Computed values

formula	symmetry	functional	average volume per atom [Å3/atom]	experimental value
SiTe2	Ibam	r2SCAN+rVV10	34.6	-
La3Pt4In7	C2/m	DFT (r2SCAN)	23.2	-
kotulskite (PdTe)	-	r2SCAN-L	22.1	volume 21.17 Å³/atom (diffraction)
Ca2MnPd9	P4/mmm	DFT (r2SCAN)	16.4	-
Sc-Ag-In-Al compound Sc<sub>4</sub>Ag<sub>2</sub>InAl	R-3m	DFT (r2SCAN)	20.7	-
CaTl<sub>2</sub>Se<sub>2</sub>O<sub>8</sub>	R-3m	hybrid DFT (HSE06)	16.8	-
cesium tin lead antimonide Cs<sub>2</sub>SnPbSb<sub>2</sub>	Pm	DFT (LDA)	38.9	-
V<sub>4</sub>NO	I4<sub>1</sub>md	DFT (r2SCAN)	10.7	-